Computed values

* Ga₃Ti₂Zr₃ (space group P6₃/mcm, #193): r2SCAN volume 19 Å³/atom; vs experiment: volume 18.94 Å³/atom (diffraction)
* CuAcF₆ (space group C2/m, #12), at 10 gigapascals: HISS volume 12 Å³/atom
* Ga₃Pt₄Sr₂Si (space group P-4m2, #115): r2SCAN volume 19 Å³/atom
* Ba3IrAu (space group R3): optB86b-vdW (remark: with spin-orbit coupling) energy above competing phases 55 meV/atom
* hexagonal BiRb₃: r²SCAN+rVV10 energy above hull 0.0 meV/atom, cohesive energy 1.74 eV/atom, density 3.84 g/cm³, formation energy with spin-orbit coupling -0.473 eV/atom; vs experiment: BiRb3 (cubic, Fm-3m): density 4.27 g/cm³ (X-ray density)
* Pt₄TaZr (space group C2/m, #12): r2SCAN volume 17 Å³/atom
* Al₂Sr₃N₄ (space group Pnna, #52), calculated at 600 K: r2SCAN frequency below which heat is carried (50%) 82 cm-1, frequency below which heat is carried (90%) 462 cm-1
* Fm-3m YN (100) on P4₂/nmc ZrO₂ (100), coincidence cell 2: r²SCAN+rVV10 with HSE06 band edges valence offset (film less substrate) 2.33 eV, conduction offset (film less substrate) -2.30 eV
* baddeleyite (ZrO₂), Ni interstitial (Niᵢ): HSE06 (remark: further charges may be stable) zero phonon line (hole capture at charge +1) 2.77 eV, relaxation energy (hole capture at charge +1) 1.31 eV, mean phonon energy (hole capture at charge +1) 65 meV, lower bound on the Huang Rhys factor (hole capture at charge +1) 20.2, classical barrier to nonradiative capture (hole capture at charge +1) 0.41 eV, emission peak if radiative (hole capture at charge +1) 1.46 eV
* AlMn₃Cr₂ (space group P4/mmm, #123): r2SCAN formation energy -0.1 eV/atom
* SrMg (space group C2/m): r2SCAN colour CIELAB (L*) 84, colour CIELAB (a*) 4, colour CIELAB (b*) 4, colour CIELAB (C*) 5
* monazite-type AmPO₄: r2SCAN electrons per atom (filled shells, O 2p) 4.9, band centre from the valence band top (filled shells, O 2p) -4.43 eV
* InIrLa (space group P-62m, #189), (11-21)-oriented surface: RPBE adsorption energy of CO by RPBE -1.80 eV
* CuLi₂NaBr₄ (space group I-42m, #121), Li vacancy (VLi), chemical potentials set by the host's decomposition products: r²SCAN+rVV10 with HSE06 band edges (remark: further charges may be stable) formation energy with Fermi level at valence band top (charge 0) 0.28 eV, formation energy with Fermi level at valence band top (charge -1) 1.58 eV
* VNaO₂F₂ (space group P2₁, #4), Mo at the vanadium position (Mo(V)): r²SCAN with HSE06 band edges (remark: further charges may be stable; Its formation energy is below zero at every Fermi level, so either the crystal takes up this defect in bulk, or a competing phase that would limit it isn't listed) unpaired electrons (charge +1) 0.00, unpaired electrons (charge 0) 1
* Al₂MnTa (space group P4mm, #99): r2SCAN plasma frequency 3.04 eV, rms Fermi velocity 3.34 ×10⁵ m/s, resistivity times mean free path 18.9 ×10⁻¹⁶ Ω m², lowest plasma frequency 2.44 eV, highest plasma frequency 3.30 eV, resistivity times mean free path along best axis 16.7 ×10⁻¹⁶ Ω m²
* o-HfO₂ (space group Pca2₁, #29), Ta at the Hf position next to Sc at the Hf position (TaHf–ScHf): r2SCAN binding energy (positive if they attract) (Sc_Hf(0) + Ta_Hf(+1) → Sc_Hf–Ta_Hf(+1)) 0.11 eV, binding energy (positive if they attract) (Sc_Hf(-1) + Ta_Hf(+1) → Sc_Hf–Ta_Hf(0)) 0.24 eV, binding energy (positive if they attract) (Sc_Hf(-1) + Ta_Hf(0) → Sc_Hf–Ta_Hf(-1)) 0.08 eV, binding energy (positive if they attract) (Sc_Hf(-1) + Ta_Hf(-1) → Sc_Hf–Ta_Hf(-2)) -0.12 eV
* Y6C2AsS3 (space group C2/m): r2SCAN wavelength (dip in reflectance) 400 nm, reflectance (dip in reflectance) 24 %
* Fe₆₇Y₁₈B₁₅ metallic glass: r2SCAN (remark: a learned potential made the glass) density 6.36 g/cm³
* NbCoBaO₅ (space group C2/c, #15): r²SCAN+U Neel temperature 41 K, mean field temperature 68 K, Curie Weiss temperature -76 K, magnon bandwidth 8.7 meV, fastest magnon speed 4.3 km/s, slowest magnon speed 1.9 km/s
* P6₃/mmc Hf (10-11)/Pnna BiNbO₄ (010) stack: r²SCAN+rVV10 (remark: this method failed a lab check: work of separation) work of separation 3.18 J/m²
* Ba3SrZn4 (space group P4/mmm): r2SCAN resistivity times mean free path along worst axis 20.5 ×10⁻¹⁶ Ω m²
* NbScO₄ (space group C2/m, #12), at the lattice parameters of AlNbO₄: HSE06+BSE binding energy of the lowest direct exciton 0.802 eV, energy of the lowest bright exciton 4.817 eV, refractive index at 589 nm with excitons 2.202
* CsCl-type HgLa: r2SCAN magnetisation 0.075 T, spin polarisation at Fermi level 41 %